DFT results

DFT-r2SCAN predicts that CaY3Mg2 (P4/mmm) has a worst-axis ρ0λ of 34.8 ×10⁻¹⁶ Ω m².
DFT-r2SCAN predicts that the (011) face of Ba3MgGeN4 (Pnna) (top layer Ba, then MgN2 and, on the other side, top layer Ge, then BaN) has a mean E_surf of 0.93 J/m^2, an empty surface state depth below EC of 0.79 eV and a mean tensile surface stress averaged over in-plane directions of 0.5 N/m.
DFT-r2SCAN gives Co3Ga2Al (P4/mmm) an elastic stiffness c33 of 300.2 GPa, an elastic stiffness c44 of 138.5 GPa, a ν_VRH of 0.275, a vL (polycrystal) of 6.428 km/s, a transverse wave speed cT in a polycrystalline solid of 3.579 km/s and a Debye temperature derived from elastic moduli of 526.9 K.
DFT-r2SCAN gives Ca3CuZn2 (Pnma) an occupation n_3d per Cu atom of 9.9, an EF-referenced center of mass of the occupied Cu 3d partial DOS of -3.16 eV, an occupation n_3d per Zn atom of 10 and an EF-referenced center of mass of the occupied Zn 3d partial DOS of -7.35 eV.
r2SCAN+rVV10 gives NiVSe4 (Cm) a worst-axis ρ0λ of 54.5 ×10⁻¹⁶ Ω m² and a degree of spin polarization of the current of 12 %.
r2SCAN+rVV10 predicts that Ba2IrAgN (P4/mmm) has a rigidity modulus of 33.0 GPa, an E-modulus of 85.4 GPa, a lateral contraction ratio ν of 0.29, a crystallographic density Dx of 7.84 g/cm3, a bulk modulus of 60.9 GPa and a universal anisotropy factor AU of 3.4.
RPA@r2SCAN gives PtNi2Ge4 (R-3m) an E_form of -0.24 eV/atom.
r2SCAN+rVV10 gives rocksalt ThAs a N(EF) with SOC of 0.62 per eV per atom.
r2SCAN+rVV10 predicts that K2CeScSe4 (P2/m) has an E_form of -1.93 eV/atom.
As measured, CdTe (F-43m) has a volume of 34.01 Å³/atom (diffraction). HSE06+D3 gives zinc-blende CdTe (F-43m) an average volume per atom of 33.5 Å³ per atom.
DFT-r2SCAN gives SrAgAlF6 (P-31c) an electric field gradient Vzz at Ag of 5.62 ×10²¹ V/m², a ηQ(Ag) of 0.00, an electric field gradient Vzz at Sr of 3.02 ×10²¹ V/m², a ηQ(Sr) of 0.00, a Sr quadrupolar coupling magnitude of 22.3 MHz and a highest nuclear quadrupole resonance frequency of strontium of 3.71 MHz.
DFT-r2SCAN gives Ba2PdAu6Si (R-3m) a worst-axis ρ0λ of 31.5 ×10⁻¹⁶ Ω m².
DFT-HSE06 gives LiScSiO4 (Pnma) a high-frequency dielectric constant of 3.08, a real part of the refractive index of 1.75, an optical birefringence of 0.041, a normal-incidence reflectance below the band gap of 0.075 and an electronic part of the polarisability (αel) of 7.30 Å³ per formula unit.
r2SCAN+rVV10 gives amorphous aluminum silicon sodium oxide (Al0.73Si0.15Na0.12O1.455) (remark: a learned potential made the glass) a dens. of 2.920 g/cm3, an E-modulus of 118.187 GPa, an average number of nearest neighbors per cation of 4.525, an average bond distance of 1.877 Å and a formation energy relative to the pure elements of -3.088 eV/atom.
SevenNet-l3i5 (machine-learned potential) gives a neutral Hf vacancy in Tl2PbHfSe4 (C2/c) (32-atom cell, from the pure elements) a ΔEf of 5.39 eV.
DFT-HSE06 gives MgBeGe2As4 (I-4) (remark: doubtful: it includes the strain energy of another functional's geometry) an E_form of -0.26 eV/atom.